Computed values

Calculations on NiAl(110) deposited on ferroelectric orthorhombic ZrO2(110) with r2SCAN+rVV10 (remark: this method failed a lab check: work of separation) yield a work of separation of 1.88 J m-2.
Calculations on Rb2HfGe3O9 (P63/m) with r2SCAN meta-GGA yield an E_above_hull of 0.0 meV/atom, a cohesive energy of the solid of 5.34 eV per atom, a density of 4.96 g/cc and an energy of formation including the spin-orbit interaction of -2.331 eV per atom.
Calculations on NbO4V (C2) with r2SCAN+U yield a Curie temperature of 124 K, a mean-field ordering temperature of 205 K, a Curie-Weiss temperature θ_CW of 205 K, a magnon energy bandwidth of 101 meV, a D_sw of 97 meV Å² and an exchange stiffness A of 1.1 pJ/m.
Calculations on AgBr2Rb (R-3m) with DFT (PBEsol) yield a lowest optical phonon frequency at Γ (imaginary shown as negative) of 57.41 cm^-1, an ε_∞ (isotropic average) of 3.857, a n_∞ (orientational average) of 1.964 and an extraordinary minus ordinary refractive index of -0.116.
With r2SCAN+U, we obtain for MgFeGeO4 (Imma) a vibrational free energy at 50 K of 72 meV/atom, a vibrational free energy at 100 K of 71 meV/atom, a vibrational free energy at 200 K of 65 meV/atom, a vibrational free energy at 298 K of 52 meV/atom, a vibrational free energy at 600 K of -23 meV/atom and a vibrational free energy at 1000 K of -178 meV/atom.
With r2SCAN with HSE06 band edges, we obtain for O vacancy in Sc11Nb3O24 (P1) (site 1a at 0.31 0.76 0.12) (remark: further charges may be stable) a number of unpaired electrons in the +2 charge state of 0.00 and a number of unpaired electrons in the +1 charge state of 1.
With r2SCAN meta-GGA, we obtain for KNaGeO3 (Pna21) (remark: signs depend on the cell's orientation) a purely electronic Pockels coefficient r23 of -0.26 pm/V, a purely electronic Pockels coefficient r33 of -0.01 pm/V, a purely electronic Pockels coefficient r13 of -0.02 pm/V, a purely electronic Pockels coefficient r42 of -0.26 pm/V and a purely electronic Pockels coefficient r51 of -0.02 pm/V.
With r2SCAN+U, we obtain for Na2LiCrF6 (P21/c) a μ_Cr of 2.40 μB.
With r2SCAN meta-GGA, we obtain for orthorhombic AgNbO3 (Pbcm) an atomic volume of 12 Å³/atom. Experiment gives it a volume of 12.15 Å³/atom (292 K, diffraction).
With r2SCAN meta-GGA, we obtain for LaPtSn2 (Cmcm) a ρλ product along the least favorable axis of 34.3 ×10⁻¹⁶ Ω m².
Calculations on the (100) face of Co3Pd2Ru (P21/m) with r2SCAN meta-GGA (remark: on the Pd side of (100), next to Co) yield an energy of dissociatively adsorbed H2O with adjacent fragments, using the r²SCAN functional of -1.31 eV.
With AM05, we obtain for L1₁-ordered CuPt a density of states N(E) averaged over approximately E_F ± 0.2 eV of 0.442 states/eV per atom and a mean magnitude of the group velocity on the Fermi surface of 7.150 10⁵ m/s.